Compound, Symmetry, System, Functional, Remark, Theoretical smallest direct gap [eV], experiment
WMoO6, "P21, #4", uniaxial [010] strain of -1.5%, PBE, -, 1.262, -
MgSnO2, "P4mm, #99", -, HSE06, -, 2.824, -
zinc-blende LiBr, -, -, PBE, -, 4.926, "LiBr (rock salt, Fm-3m): band gap 7.6 eV (mostly low-temperature values)"
Cd2SSe, P-4m2, -1.6% biaxial strain in the (001) plane, WC, -, 0.600, -
trigonal YOF, -, -, PBEsol, -, 4.944, band gap 7.2 eV (powder)
AgCdVO4, "Pnma, #62", uniaxial [001] strain of -3.6%, HSE06, -, 3.538, -
GeSiC2, "R3m, #160", (11-20)-plane biaxial strain: -3.6%, HSE06@PBE, -, 2.767, -
BeZnO2, "P3m1, #156", uniaxial [1-100] strain of -1%, GW (G0W0@PBE), -, 4.012, -
cubic KCdF3, -, -, PBEsol, -, 4.759, -
ZnGeN2, "P21/c, #14", -, HSE06@PBE, -, 3.010, "ZnGeN2 (orthorhombic, Pna21): band gap 3.3 eV (direct)"
Sn4Se5S3, "Cm, #8", -, rVV10, -, 0.850, -
PbGeTi2O6, "P4/mmm, #123", P = 20 GPa, LDA, -, 1.688, -
GaBP2, P3m1, -, WC, -, 0.957, -
MgCdSe2, "P3m1, #156", -, HSE06@PBE, -, 2.238, -
RbN3, P4/mmm, "+3% biaxial strain in the (100) plane, other dimensions held", r2SCAN+D3(BJ), -, 4.162, -
KO3Cl, Pnma, +6.75% shear strain between [001] and [100], PBE, -, 5.538, unstrained KO3Cl (P21/m): band gap 8.0 eV (reflection and photoemission yield spectra)
alpha-AlF3, "R-3c, #167", (0001)-plane biaxial strain: +3%, GW (G0W0@PBE), -, 12.28, unstrained AlF3 (R-3c): band gap 11.0 eV (approximate value)
antifluorite K2Se, -, -, GW (G0W0@PBE), -, 3.903, -
TeF4, "P212121, #19", -, r2SCAN, -, 4.342, -
GaAl2As3, "Imm2, #44", -, r2SCAN, -, 1.986, -
zinc-blende GaP, F-43m, "+1.6% biaxial strain in the (001) plane, other dimensions held", r2SCAN, -, 1.995, "unstrained GaP (F-43m): smallest direct gap 2.78 eV (298 K, at zone centre)"
SrGaGeH, "P3m1, #156", with the lattice vectors of BaGaGeH, GLLB-SC, -, 0.495, -
K4ZnAs2, "R-3m, #166", P = 1.5 GPa, r2SCAN, -, 1.372, -
ZnO, "F-43m, #216", (111)-plane biaxial strain: -3%, HSE06@PBE, -, 2.456, "unstrained ZnO (zinc blende, F-43m): band gap 3.27 eV"
In3GaAl2N6, "P3m1, #156", -, PBE0@PBE, -, 1.800, -
InGaN2, "P3m1, #156", (0001)-plane biaxial strain: +1.2%, PBE, -, 0.367, "In0.5Ga0.5N (alloy, wurtzite, P63mc): band gap 1.75 eV (film, 295 K, optical absorption)"
epsilon-FeSi, P213, at 6 GPa, HSE03, "doubtful: the step to a band edge, which was taken from another method's bands, may not hold here", 1.169, "FeSi (cubic FeSi (B20), P213) at ambient pressure: smallest direct gap 0.07 eV (single crystal, 7 K, spectroscopic ellipsometry)"
AlBN2, R3m, -3% biaxial strain in the (11-20) plane, PBE0@PBE, -, 5.957, -
PbSe, -, "nanosheet, two monolayers stacked with a 180° twist, lead over hollow sites", HSE06@PBE, -, 1.054, -
Ga2TeSe, "P3m1, #156", "nanosheet, number of layers: 3", PBEsol+D3(BJ), -, 0.764, "GaTe0.5Se0.5 (alloy, monoclinic, C2/m): band gap 1.8 eV (nanostructure, photoluminescence)"
In4N3Cl3, "Cm, #8", -, PBEsol, doubtful: the gap is so narrow that the bands may be crossed or inverted, 0.485, -
zinc-blende ZnS, F-43m, -, GW (G0W0@PBE), -, 3.368, band gap 3.6 eV (sphalerite)